DFT results

Sn2PO4F (space group P21/c) by the learned potential PET-MAD, at its own relaxed structure and not DFT's → MLIP-relaxed volume 19.32 Å³ per atom, MLIP formation energy (MLIP-relaxed structures) -2.019 eV atom⁻¹, energy relative to competing phases from a machine-learning potential at its own optimized geometries 53 meV per atom
BaH5O3Br (space group P4/nmm), Te substitutional on Br, 1 out of 4 by r2SCAN+D4 → total spin moment ms of the cell 1 μB, maximum local spin moment 0.731 μB
CoNb3P6O24 (space group P1) by r2SCAN+U → average Bader charge of Co 1.97 e, average Bader charge of Nb 3.04 e, average Bader charge of P 3.91 e, average Bader charge of O -1.44 e
InRh2Ti2 (space group P4/mbm) by DFT (r2SCAN) → In 5p electron count per atom (filled states) 2.4, indium 5p band centre (filled states only, Fermi level at zero) -3.20 eV
AlNi3Ca2Si4 (space group P-4m2), neutral missing Ni atom (5-fold site), supercell of 30 atoms by OFR2 → electronic density of states near the Fermi level (within about 0.4 eV) 0.407 states/eV per atom
InSe2 (space group Cmcm) by hybrid DFT (HSE06) → calculated band gap 0.00 eV
Magnéli phase W18O49, -0.75% biaxial strain parallel to (001) by DFT-PBEsol → average volume per atom 13.0 Å³ per atom; vs lab value: unstrained W18O49 (P2/m): volume = 13.16 Å³/atom (diffraction)
MgZrGaAl (space group Pmmm) by DFT (r2SCAN) → average volume per atom 18.0 Å³ per atom
ZnSnS2 (space group P63mc) by optB86b-vdW (remark: doubtful: it includes the strain energy of another functional's geometry) → formation energy from the elements -0.64 eV atom⁻¹
a-Ge20Se59Te21 by r2SCAN+rVV10 (remark: a learned potential made the glass; this method failed its lab check; its conductivities tend to be low) → 100 K thermal conductivity by the Allen-Feldman (AF) method 0.121 W/m-K, 150 K thermal conductivity by the Allen-Feldman (AF) method 0.127 W/m-K, 200 K thermal conductivity by the Allen-Feldman (AF) method 0.129 W/m-K, 250 K thermal conductivity by the Allen-Feldman (AF) method 0.131 W/m-K, 400 K thermal conductivity by the Allen-Feldman (AF) method 0.132 W/m-K, 500 K thermal conductivity by the Allen-Feldman (AF) method 0.132 W/m-K
Re2CoBa4O12 (space group R-3m) by r2SCAN+U → √⟨u_c²⟩ of O at 298 K 0.090 Å, √⟨u_⊥c²⟩ of O at 298 K 0.090 Å
LaSb2B2N (space group I4/mmm) by PET-OMAD-S (machine-learned potential) → average volume per atom 18.3 Å³ per atom
CoCaLi3N3 (space group R-3) by DFT (r2SCAN) → Ca quadrupolar coupling magnitude 1.92 MHz, highest Ca NQR frequency 0.411 MHz, cobalt electric field gradient (Vzz) 10.1 ×10²¹ V/m², ηQ(Co) 0.00, Co quadrupolar coupling magnitude 103 MHz, highest Co NQR frequency 22.0 MHz
Sn2AuPd (space group P-3m1) by DFT (r2SCAN) → Re εr at 633 nm wavelength -16, imaginary part of the dielectric function at 633 nm 21
Tl2TeCl2Br4 (space group C2/m), Cd substitutional on Tl, 1 out of 8 by hybrid DFT (HSE06) (remark: doubtful: a missing or small moment may come from starting with too little spin, or none) → calculated largest Eg near the Fermi energy 1.964 eV, calculated energy separation between the highest filled and lowest empty states 0.000 eV
RuNb11 (space group Immm), +3% axial strain in the [010] direction by DFT-PBEsol → calculated band gap 0.00 eV
KCaN3H6 (space group P21/c) by hybrid DFT (HSE06) → ε_inf 2.61, index of refraction (n) 1.62, linear birefringence 0.097, reflectivity below the band gap 0.055, electronic contribution to the polarizability 10.1 Å³ per formula unit
LaTl2KBr6 (space group P21/c) by r2SCAN+rVV10 → potassium electric field gradient (Vzz) 0.92 ×10²¹ V/m², ηQ(K) 0.18, K quadrupolar coupling magnitude 1.34 MHz, highest K NQR frequency 0.675 MHz, thallium electric field gradient (Vzz) 5.56 ×10²¹ V/m², ηQ(Tl) 0.61
ZnRu6Si5 (space group Immm) by DFT (r2SCAN) → unscreened plasma energy of the conduction electrons 6.01 eV, lowest of the three principal unscreened plasma energies 5.67 eV, energy of the lowest-lying plasmon 23.73 eV, absorptance averaged over the solar spectrum in the opaque limit 46 %, luminous transmittance of a 10 nm thick film 38 %, hyperbolic bandwidth 0.00 eV
ZnCaGe (space group P-6m2), (11-20) slab, 4.2 Å thin film by vdW-DF3-opt2 (remark: doubtful: it includes the strain energy of another functional's geometry) → surface energy per unit area 1.07 J/m2
NaLiNb2O4 (space group P-3m1), at 300 K by DFT (r2SCAN) → frequency at which the normalised accumulated lattice thermal conductivity reaches 50% 169 1/cm, frequency at which the normalised accumulated lattice thermal conductivity reaches 90% 283 1/cm
SnGaNi (space group F-43m) by DFT (r2SCAN) → plasma energy ħω_p 7.4 eV, root-mean-square Fermi velocity 1.07 ×10⁶ m/s, logarithmic average phonon frequency ω_log 15 meV, ħω̄_2 17 meV, product λ⟨ω²⟩ of electron-phonon coupling strength and mean-square phonon energy 100 meV², λ-weighted median phonon energy 17 meV
La2ZrPt4Ge3 (space group P-4m2) by DFT (r2SCAN) → theoretical density 11.2 g cm⁻³
W4Mn4La3Sr5O24 (space group P1) by r2SCAN+U → hole effective mass at 7° from [110] 5.5 m₀, hole effective mass at 15° from [101] 6.8 m₀, hole effective mass at 7° from [011] 20 m₀